DFT results

| crystal | symmetry | system | measured | functional | result |
|---|---|---|---|---|---|
| C15 LuRh2 | Fd-3m | - | volume 16.58 Å³/atom (diffraction) | r²SCAN | average volume per atom 17.0 Å^3/atom |
| WSeTe | - | two-dimensional structure, parallel-stacked bilayer, Te on top of Se | - | HSE06 | calculated direct gap E_g,dir 1.425 eV |
| Ag4CoSc3O8 | R-3m | - | - | r²SCAN+rVV10 | theoretical density 6.08 g/cm^3; energy relative to the most stable decomposition products 53 meV/atom; E_coh per atom 5.42 eV atom⁻¹ |
| La2Co4Ge3Sb | No. 99 | - | - | r²SCAN | theoretical density 7.79 g/cm^3; energy relative to the most stable decomposition products 75 meV/atom; E_coh per atom 4.62 eV atom⁻¹; density of states at the Fermi level 0.53 per eV per atom |